Computed values

Within a hybrid's calculation of manganese's light (HSE06 ΔSCF on r2SCAN+U's structure, scaled to measurement), Mg₂SiO₄ (magnesium orthosilicate) (R3̄) is found to have a luminescence energy of divalent manganese of 2.364 eV.